Calculated properties

compound  space group  case  functional  remark  result  measured
Y3AsSe3  I4132  -  DFT (r2SCAN)  -  energy of formation -2.08 eV per atom  -
In₃Ga₂P₂Sb₃  C2  +0.8% isotropic strain within the (010) plane  DFT (r2SCAN)  without LO-TO splitting  top optical phonon 328 cm⁻¹  -
BaPd(010)/ScBO₃(101̄4) interface  -  -  r²SCAN+rVV10  -  shortest distance across 2.61 Å; interface dipole -0.79 eV  -
RbCrP2Se3S4  C2  -  r²SCAN+rVV10  -  bulk over shear modulus 1.88; longitudinal sound speed 3.43 km/s; transverse sound speed 1.91 km/s; mean sound speed 2.13 km/s; Debye temperature 215 K; minimum lattice thermal conductivity 0.46 W/(m K)  -
Ba₂Pt₄ZnSb₃  P4̄m2  -  DFT (r2SCAN)  -  plasma frequency 3.98 eV; rms Fermi velocity 5.60 ×10⁵ m/s; resistivity times mean free path 18.9 ×10⁻¹⁶ Ω m²; lowest plasma frequency 3.05 eV; highest plasma frequency 4.36 eV; resistivity times mean free path along best axis 15.2 ×10⁻¹⁶ Ω m²  -
NbZrMo₄  F4̄3m  -  MACE-MPA-0 (machine-learned potential)  -  energy of formation -0.06 eV per atom  -
Ni₃ZnSi₂  P6/mmm  -  DFT (r2SCAN)  -  mean Bader basin volume (Ni) 12.1 Å³; mean Bader basin volume (Zn) 14.2 Å³; mean Bader basin volume (Si) 13.3 Å³  -
CrIr₄  I4/m  -  MS0  doubtful: it includes the strain energy of another functional's geometry  energy of formation -0.06 eV per atom  -
AgInGeO₄  I4̄  -  MS-PBEl  doubtful: it includes the strain energy of another functional's geometry  energy of formation -1.16 eV per atom  -
Na2SrP2S6·8H2O  C2/c  -  hybrid DFT (HSE06)  -  calculated layer band gap 4.27 eV  -
CaYF5  C2/c  -  DFT (r2SCAN)  -  nearest neighbours (Y–F) 2.24 Å; nearest neighbours (Ca–F) 2.37 Å  -
CsGa₇  R3̄m  -  r²SCAN + SOC  The undoped crystal's own electrons and holes change the coefficient by 10 μV/K or more up to 10²⁰ per cm³ at 300 K, up to 10²⁰ at 600 K and up to 10²⁰ at 900 K, and the second set's often at heavier doping and lower temperature too. Those values, of which some even have their sign reversed, hang on the overlap, and on giving electrons and holes the same relaxation time. r2SCAN can close a real gap. HSE06 gives these bands no gap  undoped conductivity over relaxation time (a, 300 K) 180 ×10¹⁸ per Ω m s; undoped conductivity over relaxation time (a, 600 K) 170 ×10¹⁸ per Ω m s; undoped conductivity over relaxation time (a, 900 K) 160 ×10¹⁸ per Ω m s; undoped conductivity over relaxation time (c, 300 K) 21 ×10¹⁸ per Ω m s; undoped conductivity over relaxation time (c, 600 K) 18 ×10¹⁸ per Ω m s; undoped conductivity over relaxation time (c, 900 K) 16 ×10¹⁸ per Ω m s  -
MoW₆Al  R3̄m  -  DFT (PBEsol)  -  calculated band gap 0.00 eV  -
RuAuZn  P4/nmm  -  DFT (r2SCAN)  -  interband ε2 (3 eV) 19; interband ε2 (5 eV) 7.0  -
Al3BN2P2  P-4m2  +0.8% biaxial strain in the (001) plane  optB88-vdW  without LO-TO splitting  top optical phonon 697 cm⁻¹  -
Hf₂Au₆Ga  C2/m  -  DFT (r2SCAN)  -  electrons per atom (filled shells, Ga 4p) 2.5; band centre from the Fermi level (filled shells, Ga 4p) -4.28 eV  -
Sr₃Lu₄O₉  R3  -  GW (G₀W₀@r²SCAN)  -  quasiparticle weight at valence top 0.77; quasiparticle weight at conduction bottom 0.85  -
C₁₆H₁₂BrClO₂S  P1̄  -  r²SCAN+rVV10 shifted to the HSE06 gap  -  refractive index at 589 nm (at 36° from c) 1.80; refractive index at 589 nm (at 46° from a) 1.81; refractive index at 589 nm (at 45° from a) 2.00  -
Hf₁₂TeS₃  P1  -  hybrid DFT (HSE06)  -  volume 19.8 Å³ per atom  -
body-centered cubic P  -  -  vdW-DF2  -  volume 17.7 Å³ per atom  P (Cmce): volume 19.03 Å³/atom (293 K, diffraction)
Ca₅In₂Ga₂  Cmce  -  DFT (r2SCAN)  -  resistivity times mean free path along worst axis 40.3 ×10⁻¹⁶ Ω m²  -
Rb₂K₃AuO₂Te  Pmm2  -  SCAN+rVV10  -  volume 30.8 Å³ per atom  -
Ba₃CuPaS₆  Cc  -  r²SCAN+rVV10  -  volume 27.5 Å³ per atom  -
Th₂Pd₆B  Fm3̄m  -  DFT (r2SCAN)  -  energy of formation -0.70 eV per atom  -